{"compound": "amorphous In0.18Sb0.44Te0.38", "method": "r2SCAN with HSE06's shift", "remark": "a learned potential made the glass; this method failed a lab check: Tauc gap, between like materials", "calculated optical band gap Eg from the Tauc plot [eV]": 0.311}
{"compound": "C1 Ce1 Cr2 Si2", "space_group": "P4/mmm", "method": "r2SCAN", "cerium site moment [Bohr magnetons]": 0.34, "chromium site moment [Bohr magnetons]": 1.48, "silicon site moment [Bohr magnetons]": -0.07, "carbon site moment [Bohr magnetons]": -0.21}
{"compound": "C26H16", "space_group": "P-1", "method": "rVV10", "cell volume per atom [Å³/atom]": 9.0, "measured": "volume 9.28 Å³/atom (123 K, diffraction)"}
{"compound": "Hf2ZrAl", "space_group": "P4/mmm", "method": "r2SCAN", "colour parameter L*": 81, "a* value": -1, "b*": 1, "C*ab": 2}
{"compound": "Sc8Ni6InSn", "space_group": "P2/m", "method": "MACE-MPA-0 (machine-learned potential)", "shear modulus (VRH average) [GPa]": 26.15, "Hill Young's modulus EH [GPa]": 71.37, "highest Γ-point phonon frequency of the simulation cell [cm-1]": 222.2, "Poisson's ratio from the Hill-averaged bulk and shear moduli": 0.365, "longitudinal sound speed in the polycrystalline material [km/s]": 4.689, "vt (polycrystal) [km/s]": 2.164}
{"compound": "barium molybdenum oxide Ba5Mo2O10", "space_group": "Cc", "system": "(010) surface, top layer a half-occupied layer of Ba4O2, then O, from the bulk band edges", "method": "HSE06", "surface ionization potential (IP) [eV]": 2.31}
{"compound": "vanadium rhodium boride VRhB3", "space_group": "Cmcm", "method": "r2SCAN", "unscreened plasma frequency [eV]": 3.77, "Fermi velocity vF (rms) [×10⁵ m/s]": 3.87, "ρλ [×10⁻¹⁶ Ω m²]": 14.8, "smallest principal plasma frequency [eV]": 2.88, "highest plasma frequency ωp in any direction [eV]": 4.21, "ρ0λ along the best axis [×10⁻¹⁶ Ω m²]": 11.7}
{"compound": "amorphous La36Ge9Te55 oxide", "method": "r2SCAN+rVV10", "remark": "a learned potential made the glass", "volumetric mass density [g/cm^3]": 5.531, "Young's modulus (Y) [GPa]": 47.071, "average coordination number of the cations": 5.123, "mean bond length [Å]": 2.241, "E_form [eV atom⁻¹]": -2.100}
{"compound": "amorphous Ta2O5", "system": "W on Ta's site, mean over sites", "method": "HSE06", "remark": "this method missed its lab check; a learned potential made the glass", "vertical defect level above Ev, charge state +1 to 0 [eV]": 4.64, "vertical defect level below Ec, charge state +1 to 0 [eV]": 0.25, "vertical defect level above Ev, charge state 0 to +1 [eV]": 2.62, "vertical defect level below Ec, charge state 0 to +1 [eV]": 2.26, "vertical defect level above Ev, charge state -1 to 0 [eV]": 3.22, "vertical defect level below Ec, charge state -1 to 0 [eV]": 1.67}
{"compound": "Ag4 Mg1 Mo2 O24 Te8", "space_group": "P1", "method": "r2SCAN+U", "cell volume per atom [Å³/atom]": 14.6}
{"compound": "film of Pmc21 ScAlN2 (110) [wurtzite (10-10)] on P42/mnm CoF2 (110)", "method": "r2SCAN+rVV10", "work of separation W_sep [J/m^2]": 1.63, "smallest cross-interface atomic separation [Å]": 1.80, "dipole potential step across the interface [eV]": -1.21}
{"compound": "Lu1 O6 Sb1 Zn2", "space_group": "C2/m", "method": "PBEsol", "formation energy per atom [eV atom⁻¹]": -1.98}
{"compound": "EuZn2Si2", "space_group": "I4/mmm", "method": "r2SCAN", "ρ_calc [g/cm^3]": 6.19}
{"compound": "lanthanum arsenide La4As3", "space_group": "I-43d", "method": "r2SCAN+rVV10", "dNN(La–As) [Å]": 3.03}
{"compound": "Ga1 S1 Se1 Tl1", "space_group": "C2/m", "system": "+1.5% uniaxial strain along [100]", "method": "SCAN+rVV10", "cell volume per atom [Å³/atom]": 24.8}
{"compound": "amorphous hafnium yttrium aluminum lanthanum oxynitride (Y/(Hf+Y+Al+La) = 0.2, Al/(Hf+Y+Al+La) = 0.17, La/(Hf+Y+Al+La) = 0.15, N/(N+O) = 0.5)", "method": "r2SCAN+rVV10", "remark": "a learned potential made the glass; this method failed its lab check; its conductivities tend to be low", "κAF at 100 K [W/(m K)]": 0.376, "κAF at 150 K [W/(m K)]": 0.503, "κAF at 200 K [W/(m K)]": 0.600, "κAF at 250 K [W/(m K)]": 0.672, "κAF at 400 K [W/(m K)]": 0.788, "κAF at 500 K [W/(m K)]": 0.824}
{"compound": "zirconium antimonide Zr3Sb", "space_group": "I-4", "system": "(101) surface, top layer Sb, then Zr", "method": "r2SCAN", "work function Φ [eV]": 3.72}
{"compound": "Co5RuAl6", "space_group": "Cmmm", "method": "r2SCAN", "ρ_calc [g/cm^3]": 6.635, "mean NN distance [Å]": 2.447, "lattice parameter a [Å]": 4.033, "lattice parameter b [Å]": 12.11, "c [Å]": 5.714, "average nearest-neighbor distance at the 8-coordinate Co site [Å]": 2.469}
{"compound": "Y-Ga-Bi compound Y5GaBi2", "space_group": "Pnma", "method": "r2SCAN+rVV10", "zz component of the Ga electric-field-gradient tensor in its principal axis system [×10²¹ V/m²]": 3.56, "asymmetry parameter of the electric field gradient at Ga": 0.08, "modulus of the gallium nuclear quadrupole coupling e²Qq/h [MHz]": 14.7, "maximum gallium nuclear quadrupole resonance (NQR) frequency [MHz]": 7.36, "zz component of the Bi electric-field-gradient tensor in its principal axis system [×10²¹ V/m²]": 11.6, "asymmetry parameter of the electric field gradient at Bi": 0.66}
{"compound": "Chevrel-type NpMo6Se8", "method": "r2SCAN", "formation energy per atom [eV atom⁻¹]": -0.82}
{"compound": "W (110)/tetragonal zirconia-structured ZrO2 (001)", "method": "r2SCAN+rVV10", "equilibrium interface separation deq [Å]": 1.57}
{"compound": "Cr-Pt-Zn compound CrPt8Zn2", "space_group": "C2/m", "method": "r2SCAN", "highest spin moment in any atom-centred sphere [Bohr magnetons]": 3.16}
{"compound": "Ge1 Si9", "space_group": "P-4", "method": "r2SCAN", "cell volume per atom [Å³/atom]": 20.4}
{"compound": "Al2 Ir2 Mn2 Ta1 V1", "space_group": "P-4m2", "method": "r2SCAN", "DOS at the Fermi level [per eV per atom]": 0.043}